DFT (r2SCAN) predicts that MgTa6C3S6 (C2/m, No. 12) has an elastic tensor component C44 of 43.6 GPa, an elastic tensor component C55 of 43.5 GPa, an elastic tensor component C66 of 102 GPa, an elastic tensor component C15 of 4.5 GPa, an elastic tensor component C25 of -4.1 GPa and an elastic tensor component C35 of 0.1 GPa.
DFT (r2SCAN) predicts that TlAg2F6 (P2_1/c, No. 14) has a Tl 6s PDOS per atom integrated over occupied states of 0.7, an occupied Tl 6s band center relative to the Fermi level of -6.71 eV, a Tl 6p PDOS per atom integrated over occupied states of 0.5, an occupied Tl 6p band center relative to the Fermi level of -4.66 eV, an Ag 4d PDOS per atom integrated over occupied states of 9.6 and an occupied Ag 4d band center relative to the Fermi level of -1.92 eV.
DFT (r2SCAN) gives the 4f core orbital of bismuth in Aurivillius-phase SrBi2Ta2O9 (Cmc2_1, No. 36) (reference: bismuth, in space group 166) a core-level binding energy referenced to the VBM of 156.93 eV, a core-level shift (CLS) of -0.07 eV, a ΔBE (initial-state contribution) of -1.37 eV and a screening contribution to ΔE_B of 1.29 eV.
r2SCAN+rVV10 predicts that BaCuNpSe4 (P2_1/m, No. 11) has a V/N of 25.3 A^3/atom.
HSE06 + SOC predicts that the InGaAs (In content 87.5%)/In0.25Al0.75As0.5625Sb0.4375 heterojunction on In0.625Al0.375As(001) has a conduction band discontinuity ΔE_c (positive if higher in In0.25Al0.75As0.5625Sb0.4375) of 1.17 eV, a valence band discontinuity ΔE_v (positive if higher in In0.875Ga0.125As) of 0.00151 eV, a calculated bandgap of In0.875Ga0.125As of 0.362 eV and a calculated bandgap of In0.25Al0.75As0.5625Sb0.4375 of 1.53 eV.
r2SCAN shifted to the HSE06 gap gives La3Y5O12 (P1, No. 1) a long-wavelength refractive index of 1.92, an optical dielectric constant of 3.67, a n(589 nm) of 1.95, a long-wavelength refractive-index anisotropy of 0.004, a birefringence at 589 nm of 0.004 and an Abbe no. of 40.
DFT (r2SCAN) gives V2InSn2 (Cmce, No. 64) a Weiss constant θ of -1660 K.
DFT (r2SCAN) gives Cu2Ga2Al (Pmmn, No. 59) an optical reflectivity R at 450 nm of 71 %, an optical reflectivity R at 550 nm of 68 %, an optical reflectivity R at 633 nm of 67 % and an optical reflectivity R at 650 nm of 67 %.
r2SCAN+rVV10 predicts that a bilayer with BiTeCl on top of WSe2 (remark: unreliable, as it has next to no gap) has a binding energy between the layers of 12.4 meV/Å^2, an interlayer distance of 3.40 Å and an interface dipole of 0.0524 eV.
DFT (PBEsol) predicts that CaLaAgGa (F-43m, No. 216) has an enthalpy of formation of -0.42 eV per atom.
DFT (r2SCAN) gives Cu2ZrO4 (I4_1/a, No. 88) (remark: not an altermagnet, but too close in energy to one to be ranked) a current spin polarization along the optimal direction of 0.00 %, a largest altermagnetic band splitting of 0.00 eV and an average altermagnetic (AM) splitting of opposite-spin bands of 0.000 eV.
MACE-MPA-0 (machine-learned potential) predicts that wurtzstannite Cu2HgGeS4 has a V/N of 20.5 A^3/atom. Measurements on Cu2HgGeS4 (I-42m) find a volume of 19.84 Å³/atom (diffraction).
r2SCAN + SOC gives conduction electrons in Sr2MgBiSb (Cmc2_1, No. 36) (remark: The undoped crystal's own electrons and holes change the coefficient by 10 μV/K or more up to 10¹⁸ per cm³ at 900 K, and the second set's often at heavier doping and lower temperature too. Those values hang on the gap, and on giving electrons and holes the same relaxation time. r2SCAN usually makes a gap too narrow. HSE06 gives these bands a gap of 0.88 eV) a thermopower at 300 K for a doping level of 1e+18 cm⁻³ of -383 μV/K, a thermopower at 300 K for a doping level of 1e+19 cm⁻³ of -194 μV/K and a thermopower at 300 K for a doping level of 1e+20 cm⁻³ of -60 μV/K.
DFT (r2SCAN) predicts that InSb (-2% [110] uniaxial strain) (remark: without LO-TO splitting) has a highest optical phonon frequency at Γ of 177 cm⁻¹. In the lab, unstrained InSb (F-43m) shows a highest zone-centre phonon of 179.5 cm⁻¹ (300 K, THz-TDS and far-FTIR reflectivity).
DFT (r2SCAN) predicts that YRhTe (F-43m, No. 216) has an energy above the convex hull of 0.0 meV per atom, a cohesive energy of 5.19 eV per atom, a ρ of 7.72 g/cc and a ΔE_f with SOC of -1.235 eV per atom.
DFT (r2SCAN) predicts that TmNiIn (P-62m, No. 189) has a Tm 5d PDOS at E_F (states/eV/Tm atom) of 0.93, a Ni 3d PDOS at E_F (states/eV/Ni atom) of 0.50, an In 5s PDOS at E_F (states/eV/In atom) of 0.026 and an In 5p PDOS at E_F (states/eV/In atom) of 0.72.
DFT (r2SCAN) predicts that In2Ge2O7 (Fd-3m, No. 227) has an energy above the convex hull of 0.0 meV per atom, a cohesive energy of 4.79 eV per atom and a ρ of 7.00 g/cc.
SevenNet-0+D3(BJ) (machine-learned potential) gives P substituting for Se in Y2CdSe4 (I41/amd) (1 in 16) an energy of substitution of 1.77 eV.
r2SCAN with HSE06 band edges gives the Sr vacancy in SrCaO2 (I4_1/amd, No. 141) a ZPL (e⁻ capture at q = -1) of 3.54 eV, a structural relaxation energy after a defect of charge -1 captures an electron of 0.84 eV, a ⟨ħω⟩ (e⁻ capture, initial q = -1) of 45 meV, a Huang–Rhys factor (lower bound) for electron capture in the -1 charge state of 18.6, a classical electron capture barrier for charge state -1 of 2.17 eV and an emission maximum assuming radiative electron capture by a center of charge -1 of 2.70 eV.
DFT (r2SCAN) gives Sc3Pd5Ag (P63/mcm) a Sc 3d PDOS at E_F (states/eV/Sc atom) of 0.65, a Pd 4d PDOS at E_F (states/eV/Pd atom) of 0.15 and an Ag 4d PDOS at E_F (states/eV/Ag atom) of 0.080.
DFT (r2SCAN) predicts that Sr2Pd5Ga5 (Pmmm) has a resistivity–mean free path product along the worst axis of 20.3 ×10⁻¹⁶ Ω m².
HSE06+D3(BJ) predicts that BeTe (P4/nmm, No. 129) has a calculated band-gap energy of 2.57 eV. In experiments on BeTe (F-43m), the band gap is 2.8 eV.
dielectric-dependent hybrid r2SCAN gives SrSnO3 (Pnma, No. 62) a calculated E_g (with SOC) of 4.80 eV. Measurements on SrSnO3 (orthorhombic, Pnma) find an optical gap of 3.88 eV (powder, UV-Vis reflectance).
r2SCAN with HSE06 band edges gives a Zr interstitial in Hf3ZrO8 (P-1, No. 2) (remark: further charges may be stable) a ZPL for capture of a valence-band hole (initial charge state +3) of 2.99 eV, a relaxation energy for hole capture in charge state +3 of 0.90 eV, a ⟨ħω⟩ (h⁺ capture, initial q = +3) of 70 meV, a lower-bound Huang-Rhys factor for capture of a hole by the defect with charge +3 of 12.9 and an emission peak energy for radiative hole capture in charge state +3 of 2.09 eV.
DFT (PBEsol) gives ZrPt7 (I4/mmm, No. 139) a DOS within ~0.2 eV of E_F of 0.908 states/eV per atom.
r2SCAN+U and HSE06 predicts that FeAlTeO6 (P-31c) has a highest LO frequency of the IR-active modes of 793 cm⁻¹.
r2SCAN+rVV10 with HSE06 band edges predicts that monoclinic CuNbO3 (110) with a trigonal La2O2S (0001) overlayer has a valence band discontinuity ΔE_v (positive if higher in La2O2S) of -0.69 eV and a conduction band discontinuity ΔE_c (positive if higher in La2O2S) of 1.15 eV.
r2SCAN+rVV10 predicts that C28H28Br2N2O12 (P-1) has a VB1–VB2 splitting of 0.04 eV.
r2SCAN+rVV10 gives SrSbTe2F (P4/nmm, No. 129) an average Sr Bader charge of 1.61 e, an average Sb Bader charge of 0.59 e, an average Te Bader charge of -0.66 e and an average F Bader charge of -0.87 e.
PET-OMat-S (machine-learned potential) predicts that a substitutional Rh impurity (site 2 of 2) in Ge (P4_32_12, No. 96) (1 of 24 replaced) has an energy of substitution of 0.56 eV.
DFT (PBEsol) gives CaY2ZrO6 (R3, No. 146) ([0001], [11-20] shear strain component = +6.75%) (remark: doubtful) a hole effective mass (harmonic mean over directions) of 2.426 m_e.
r2SCAN+rVV10 predicts that NaH2I3 (Cmc2_1, No. 36) has an enthalpy of formation of -0.45 eV per atom.